Simulation summary

We ran r2SCAN on ZrH in Fm-3m, No. 225 (no spin) and found that its ρ is 5.85 g/cm³, its E_coh is 4.45 eV/atom and its DOS at the Fermi level is 0.749 per eV per atom.

We ran LDA on AgAl in I4_1/amd, No. 141 and found that its atomic volume is 15.8 A^3/atom. Experiment gives AgAl (R-3m) a volume of 17.18 Å³/atom (diffraction).

We ran HSE06 on beta-LiAsSe2 and found that its atomic volume is 22.7 A^3/atom. In the lab, it shows a volume of 21.74 Å³/atom (100 K, diffraction).

We ran r2SCAN on δ-TaN and found that its ρ is 15.24 g/cm³, its E_coh is 7.33 eV/atom and its DOS at the Fermi level is 0.365 per eV per atom. In the lab, TaN (Fm-3m) shows a density of 15.6 g/cm³ (δ, fcc). In the lab, TaN (hexagonal, P-62m) shows a cohesive energy of 7.8 eV per atom (atomization enthalpy at 298 K, thermochemical cycle).

When rock-salt LuTe in Fm-3m, No. 225 is calculated with r2SCAN+rVV10, the atomic volume is 26.9 A^3/atom. Experimentally, it has a volume of 26.48 Å³/atom (diffraction).

When a nanosheet of 3R-MoS2 in R3m, No. 160 (2 layers) is calculated with LDA, the cleavage energy E_cl is 0.33 J/m².

When SrGaSiH in P3m1, No. 156 (-1% biaxial strain in the (0001) plane) is calculated with PBEsol on HSE06 bands with spin–orbit coupling, the isotropically averaged electron mobility μ_e at room temperature is 254.7 cm² V⁻¹ s⁻¹, the mean μ_e in the strained plane at room temperature is 323.4 cm² V⁻¹ s⁻¹, the 300 K electron mobility, perpendicular to the plane of strain is 117.4 cm² V⁻¹ s⁻¹, the p-type carrier mobility at room temperature (orientational average) is 227.8 cm² V⁻¹ s⁻¹, the 300 K average hole mobility in the plane of the applied strain is 248.9 cm² V⁻¹ s⁻¹ and the component of the hole mobility tensor normal to the strained plane at room temperature is 185.5 cm² V⁻¹ s⁻¹.

When Li2CuAl in F-43m, No. 216 is calculated with phonons alone in PBEsol, at 300 K, the electron MFP at room temperature is 13.6 nm.

We ran LDA on GaAl2P2As in I-4m2, No. 119 and found that its formation enthalpy is -0.49 eV/atom.

When Ir3AsS4 in Cc, No. 9 is calculated with r2SCAN, the calculated E_gap is 0.91 eV.

We ran r2SCAN on Ba2FeNbO6 in Fm-3m, No. 225 and found that its atomic volume is 13.4 A^3/atom.

When ThRuSi3 in I4mm, No. 107 is calculated with r2SCAN, quasi-harmonic to first order, the mean linear thermal expansion coefficient at room temperature from r2SCAN is 8.1 ppm/K, the average linear thermal expansion coefficient from 300 to 1000 K calculated with r2SCAN is 8.7 ppm/K, the r2SCAN-calculated mean Grüneisen constant at room temperature is 1.55 and the r2SCAN thermal pressure coefficient at room temperature is 3.26 MPa/K.

We ran HSE06 on Li3LuBi2 in P-3m1, No. 164 and found that its calculated direct gap E_g^dir is 0.93 eV, its ρ is 7.72 g/cm³ and its energy above the convex hull of competing phases is -18 meV per atom.

When Ti4H3 in Pm-3m, No. 221 is calculated with PBE, the ρ is 4.44 g/cm³, the energy above the convex hull of competing phases is 61 meV per atom, the E_coh is 4.25 eV/atom and the DOS at the Fermi level is 1.23 per eV per atom.

When ZrAl3 in Pm-3m, No. 221 (on the lattice of ZrIr3) is calculated with PBE, the C44 is 107.0 GPa, the Poisson's ratio (Hill) is 0.246, the longitudinal wave speed c_L in a polycrystal is 7.778 km/s, the transverse acoustic velocity v_T in polycrystalline form is 4.514 km/s and the θ_D from the mean sound velocity is 596.2 K. Experiment gives unstrained ZrAl3 (I4/mmm) a Poisson's ratio of 0.19 (single crystal) and a Debye temperature of 577 K (single crystal, 295 K, from elastic constants, ultrasonic velocities).

When WS2 with 25% MoS2, doped with 10^20.5 cm⁻³ Nb, grown at 1100 °C with anion share 0.92 is calculated with VASP (PBEsol with hybrid band edges), the common logarithm of the number of holes per cubic centimeter is 20.50, the acceptor ionisation energy is 0.184 eV and the supersaturation Δμ is -0.0526 eV.

We ran r2SCAN on a (010)-oriented orthorhombic NiGe surface (7.0 Å film) (remark: doubtful: it includes the strain energy of another functional's geometry) and found that its E_surf is 1.59 J/m².

When LuZrNi4B in F-43m is calculated with r2SCAN, the formation enthalpy is -0.11 eV/atom.

We ran r2SCAN on tetragonal TlInTe2 in I4/mcm and found that its net spin moment is 0.00 μ_B/atom.

When Mg5SeS4 in R3m, No. 160 is calculated with r2SCANh, the formation enthalpy is -1.65 eV/atom.

We ran PBE on Sc4Ir11B5 in P4/m, No. 83 and found that its formation enthalpy is -0.67 eV/atom.

We ran r2SCAN on NaCaF3 in Im-3, No. 204 and found that its net spin moment is 0.00 μ_B/atom.

When BeCO3 in Ama2 is calculated with HSE06, the calculated E_gap is 7.90 eV.

When NiCuAl in P3m1, No. 156 is calculated with LDA, the atomic volume is 11.6 A^3/atom.